Computed values

* MoLi3O3F3 (R3, no. 146): HSE06+BSE ground-state direct-exciton binding energy 3.336 eV, EX (lowest bright state) 3.946 eV
* LiF2H (P63/mmc): QSGW+BSE ground-state direct-exciton binding energy 2.589 eV, EX (lowest bright state) 12.69 eV, n_BSE(589 nm) 1.327 [expt.: LiF2H (R-3m): refractive index = 1.408 (at 589 nm, greatest principal value)]
* SnHfO4 (I-4m2, no. 119): HSE06+BSE ground-state direct-exciton binding energy 0.461 eV, EX (lowest bright state) 4.723 eV, n_BSE(589 nm) 2.062
* Ba2AuAlO4 (P4/mmm): HSE06+BSE ground-state direct-exciton binding energy 0.560 eV
* VGaO4 (F-43m, no. 216), at the lattice parameters of AlVO4: HSE06+BSE ground-state direct-exciton binding energy 2.832 eV, EX (lowest bright state) 3.379 eV, n_BSE(589 nm) 1.742
* LiN3 (I4/mcm, no. 140): HSE06+BSE ground-state direct-exciton binding energy 1.560 eV, n_BSE(589 nm) 1.976
* 2H-AlCuO2 (P6_3/mmc, no. 194), +4.5% shear deformation between [1-100] and [0001]: HSE06+BSE ground-state direct-exciton binding energy 0.605 eV, EX (lowest bright state) 3.586 eV, n_BSE(589 nm) 2.454
* ZrSrP2O8 (P-3m1, no. 164): HSE06+BSE ground-state direct-exciton binding energy 0.956 eV, EX (lowest bright state) 4.875 eV, n_BSE(589 nm) 1.807
* FeRb2F5 (P4/mmm, no. 123): HSE06+BSE ground-state direct-exciton binding energy 2.286 eV, EX (lowest bright state) 3.362 eV
* Si2SeS2 (Cc, no. 9), at the lattice parameters of Ge2SeS2: HSE06+BSE ground-state direct-exciton binding energy 0.537 eV, EX (lowest bright state) 2.382 eV
* SiO2 (P2_1, no. 4), at 4 GPa: HSE06+BSE ground-state direct-exciton binding energy 1.132 eV, n_BSE(589 nm) 1.602 [expt.: SiO2 (quartz, P3121) at ambient pressure: refractive index = 1.55 (visible range); SiO2 (α-quartz, P3121) at ambient pressure: exciton binding energy = 0.6 eV (single crystal, approximate, absorption edge minus first exciton peak)]
* RbKH2S2O6 (P1), -3% uniaxial strain along [001]: HSE06+BSE ground-state direct-exciton binding energy 2.241 eV, EX (lowest bright state) 4.488 eV, n_BSE(589 nm) 1.689
* MgCaSeS (Amm2, no. 38), [010] axis strained by -3.6%, remaining dimensions unchanged: HSE06+BSE ground-state direct-exciton binding energy 0.431 eV, n_BSE(589 nm) 2.438
* C2H12Al2N2 (P2_1/c, no. 14): HSE06+BSE ground-state direct-exciton binding energy 1.049 eV, EX (lowest bright state) 4.771 eV, n_BSE(589 nm) 1.780
* ScCsS2 (P6_3/mmc, no. 194): HSE06+BSE ground-state direct-exciton binding energy 0.574 eV, EX (lowest bright state) 2.988 eV, n_BSE(589 nm) 2.630
* BeHF (I2_12_12_1, no. 24): HSE06+BSE ground-state direct-exciton binding energy 1.659 eV, EX (lowest bright state) 6.184 eV, n_BSE(589 nm) 1.562
* BaBO3 (P1, no. 1), at 3 GPa: G0W0+BSE ground-state direct-exciton binding energy 3.065 eV, n_BSE(589 nm) 1.793
* TiO2 (Pna2_1, no. 33), +2% [010] uniaxial strain: HSE06+BSE ground-state direct-exciton binding energy 0.997 eV, EX (lowest bright state) 3.934 eV, n_BSE(589 nm) 1.942 [expt.: TiO2 (P42/mnm): exciton binding = 0.004 eV (by wavelength-modulated optical absorption, on a single crystal); unstrained TiO2 (anatase, I41/amd): refractive index = 2.6 (at 589 nm, single value)]
* N (Immm, no. 71), at 4.5 GPa: HSE06+BSE ground-state direct-exciton binding energy 4.515 eV, EX (lowest bright state) 7.292 eV, n_BSE(589 nm) 1.575 [expt.: N2 (solid) at ambient pressure: refractive index = 1.22 (4 K)]
* LaTeO3F (P-1, no. 2), +1% [100] uniaxial strain: HSE06+BSE (remark: doubtful) ground-state direct-exciton binding energy 1.245 eV, EX (lowest bright state) 3.847 eV, n_BSE(589 nm) 1.904
* double perovskite Sr2AlTaO6 (Fm-3m): HSE06+BSE ground-state direct-exciton binding energy 0.749 eV, spectral reflectance at 589 nm 13.86 %, index of refraction n for 589 nm light 2.186
* cubic double perovskite NbAlSr2O6, biaxial ε∥ = +0.5%, (110) plane: HSE06+BSE ground-state direct-exciton binding energy 0.720 eV, n_BSE(589 nm) 2.197
* SnLiRbCl6 (P312, no. 149), biaxial ε∥ = +0.8%, (0001) plane: HSE06+BSE ground-state direct-exciton binding energy 2.028 eV, EX (lowest bright state) 3.045 eV
* ordered In0.2Al0.8N (R-3m, no. 166), at 12 GPa: HSE06+BSE ground-state direct-exciton binding energy 0.335 eV, n_BSE(589 nm) 2.352